| formula | symmetry | system | method | remark | net moment [μB/atom] | experiment |
|---|---|---|---|---|---|---|
| CrTiSiC3 | P3m1 | on the lattice of WTiSiC3 | PBEsol | - | 0.30 | - |
| RbPuSnI6 | P312, trigonal | - | r2SCAN+U | - | 0.56 | - |
| WV3C2N2 | P-6m2, hexagonal | - | PBEsol | - | 0.08 | - |
| RuNi2Pt2Pd | P4/mmm, tetragonal | -1% biaxial strain in the (001) plane | LDA | - | 0.19 | - |
| CoNiFeCu | Pmn2_1, orthorhombic | 2 + 2 superlattice | LDA | - | 1.15 | - |
| MgFeIr2 | Fm-3m, cubic | - | HSE06 | - | 1.06 | - |
| IrTaO4 | I4_1md, tetragonal | - | HSE06 | - | 0.00 | - |
| Cs3Ag2PuCl9 | P-3m1, trigonal | - | r2SCAN+U | - | 0.27 | - |
| MoSeTe | P-3m1, trigonal | on the lattice of ZrSeTe | LDA | - | 0.00 | - |
| MgAuScSiS4 | P1, triclinic | - | r2SCAN+rVV10 | - | 0.00 | - |
| TiO2 | P21/c | - | HSE06 | - | 0.00 | - |
| Ba2CrPuO6 | Fm-3m, cubic | - | r2SCAN+U | - | 0.00 | - |
| beta-beryllium hydroxide | - | - | r2SCAN | - | 0.00 | - |
| HfMnP | P-62m, hexagonal | - | r2SCAN | - | 0.00 | HfMnP (orthorhombic TiNiSi-type, Pnma): saturation moment per atom = 0.6667 μB (2 K, magnetometry) |
| Ce2SiO4Te | Pbcm | - | r2SCAN+U | - | 0.25 | - |
| CmCl3 | P6_3/m, hexagonal | +1.2% shear strain between [11-20] and [1-100] | r2SCAN | - | 1.75 | - |
| ScIn2N3 | P3m1, trigonal | - | r2SCAN | - | 0.00 | - |
| MgRu2Sb | Fm-3m, cubic | - | r2SCAN | - | 0.00 | - |
| Ti2MnFeRuCu | P4mm, tetragonal | - | r2SCAN | the magnetic order is undecided | 0.10 | - |
| CeZnCd | P-62m, hexagonal | - | PBEsol | doubtful | 0.17 | - |
| Cr3Ti4(PO4)6 | P-1, triclinic | - | r2SCAN+U | - | 0.00 | - |
| MgNi3Si2 | P6/mmm, hexagonal | - | r2SCAN | - | 0.04 | - |
| GdBi17Sb6Se36 | Pm, monoclinic | - | r2SCAN+rVV10 | the magnetic order is undecided | 0.12 | - |
| Fe3RhPt12 | P4/mmm, tetragonal | - | r2SCAN | - | 0.06 | - |
| Cu3SnBr2F6 | C2/m | - | r2SCAN+U | - | 0.08 | - |
| LiGdO2 | Pnma, orthorhombic | - | HSE06 | - | 1.75 | - |
| Co2Be9Si | P-4m2 | - | r2SCAN | - | 0.00 | - |
| La7VO7Se5 | Cmcm, orthorhombic | - | r2SCAN | - | 0.10 | - |
| Ca4MnSi3 | I4/mcm, tetragonal | - | r2SCAN | - | 0.00 | - |
| CsVI3 | P6_3/mmc, hexagonal | (10-10) facet, 20.7 Å film | r2SCAN | not the ground state | 0.60 | - |
| MgPtPuO6 | P-31c, trigonal | - | r2SCAN | - | 0.00 | - |
| LaYSe2F2 | R-3m, rhombohedral | - | r2SCAN+rVV10 | - | 0.00 | - |